First-principles data

crystal & symmetry & case & experiment & method & result \\
\hline
rock-salt AgBr & Fm$\bar{3}$m & at 2 GPa & AgBr (phase not stated) at ambient pressure: smallest direct gap = 4.44 eV (4.2 K, exciton peak plus binding energy, optical absorption) & hybrid DFT (HSE06) & theoretical smallest direct gap 3.929 eV \\
TaMoSe$_{4}$ & Pmmn & 2D sheet, 2 layers & - & PBE+D3(BJ) & cleavage energy 0.6 J/m² \\
LaIn$_{3}$ & Pm$\bar{3}$m & - & - & PET-OMAD-S (machine-learned potential) & volume 26 Å³ per atom \\
LaGdO3 & P3m1 & - & - & r²SCAN+rVV10 & density 7.55 g/cm³; energy above competing phases 22 meV/atom; cohesive energy 7.15 eV/atom \\
La$_{3}$TlO & Pm$\bar{3}$m & - & - & r²SCAN+rVV10 & magnetic moment 0.0 μB per atom \\
AgAuTe4 & P2/c & - & volume = 27.81 Å³/atom (diffraction) & DFT (r2SCAN) & volume 29 Å³ per atom \\
HfMoN$_{2}$ & P$\bar{6}$m2 & - & - & WC & density of states within about 0.4 eV of the Fermi level 0.291 states/eV per atom \\
kotulskite (PdTe) & P63/mmc & +1.5% biaxial strain in the (0001) plane, other dimensions held & unstrained PdTe (P63/mmc): band gap = 0 eV (a metal, no gap) & WC & theoretical band gap 0.0 eV \\
Na2MgSi & P63/mmc & - & - & DFT (r2SCAN) & density 1.74 g/cm³; cohesive energy 2.22 eV/atom \\
Y2Co3Al & P63/mmc & - & - & DFT (r2SCAN) & volume 17 Å³ per atom \\
KMnO2 & Pmma & - & - & r²SCAN+U+rVV10 & density 4.06 g/cm³ \\
ordered Ge$_{1.5}$Si$_{1.5}$N$_{4}$ & P$\bar{6}$ & -3% biaxial strain in the (0001) plane & - & PET-MAD-S 1.6+D3(BJ) (machine-learned potential) & energy relative to the unstrained cell 30.91 meV/atom; mean in-plane stress, positive in tension -14.99 GPa \\